DFT results

* CeNiP2 [I-4m2]: r²SCAN imaginary dielectric function ε2 (interband only) at 3 eV 11, imaginary dielectric function ε2 (interband only) at 5 eV 8.8
* Mg5In2Sn [Immm, no. 71]: r²SCAN R at λ = 450 nm 81 %, R at λ = 550 nm 80 %, R at λ = 633 nm 80 %, R at λ = 650 nm 79 %
* ureyite (NaCrSi2O6): r²SCAN+U Cr magnetic moment 2.42 μ_B; vs experiment: ordered moment = 2.3 μB (for Cr)
* Ba2SrW2O9 [R-3m, no. 166]: r²SCAN+D3(BJ) mean clamped-ion dielectric constant 4.453, orientationally averaged refractive index in the long-wavelength limit 2.110, birefringence Δn (ne − no) -0.127
* Ba2SmMoO6 [P-1, no. 2]: r²SCAN+U average frequency weighted by the Ba partial VDOS 92 1/cm, average frequency weighted by the Sm partial VDOS 151 1/cm, average frequency weighted by the Mo partial VDOS 252 1/cm, average frequency weighted by the O partial VDOS 352 1/cm
* Rb2AgVS4 [Fddd], holes: r²SCAN with spin–orbit coupling S at carrier concentration 1e+18 cm⁻³ and T = 600 K 722 uV/K, S at carrier concentration 1e+19 cm⁻³ and T = 600 K 524 uV/K, S at carrier concentration 1e+20 cm⁻³ and T = 600 K 328 uV/K, S at carrier concentration 1e+21 cm⁻³ and T = 600 K 147 uV/K
* Sr2CaAlGe2 [Ibam, no. 72]: r²SCAN cell volume per atom 29.1 Å³ per atom
* Cu3Co3Te8 [R-3m, no. 166]: r²SCAN average interband ε₂ between 800 and 2500 nm 24
* MgPtTeO6 [P42nm, no. 102]: r²SCAN shifted to the HSE06 gap static index of refraction (electronic only) 2.22, high-frequency relative permittivity 4.94, n at 589 nm 2.31, long-wavelength birefringence 0.204, Δn(589 nm) 0.228, direct absorption onset at α = 1 μm⁻¹ 3.49 eV
* Na3Mn2Br8 [C2/m, no. 12]: r²SCAN+U+rVV10 dNN(Mn–Br) 2.51 Å, dNN(Na–Br) 2.85 Å
* Ho3Ni6Al2 [Im-3m, no. 229]: r²SCAN Ho 5d PDOS at EF (states/eV/Ho atom) 0.63, Ni 3d PDOS at EF (states/eV/Ni atom) 0.34, Al 3p PDOS at EF (states/eV/Al atom) 0.51
* CrFe4Ir [F-43m, no. 216]: r²SCAN shear modulus G 98.4 GPa, Young's modulus of elasticity 249 GPa, Poisson ratio (ν) 0.27, theoretical density 10.3 g/cm^3, bulk modulus 177 GPa, A^U 0.37
* MnLi5 [Cmmm, no. 65], in the unit cell of MnPt5: HSE06 net spin moment 0.69 μ_B/atom
* Sc3Au2Ga4 [C2/m, no. 12]: r²SCAN DOS within ~0.4 eV of EF 0.460 states/eV per atom
* HfTiSn2C4 [P3m1, no. 156], (11-20) biaxial strain, ε = -3%: GW (G0W0@r²SCAN) calculated energy band gap 1.75 eV
* ScGeTe [P4/nmm, no. 129]: r²SCAN DOS(EF) (with SOC) 0.49 per eV per atom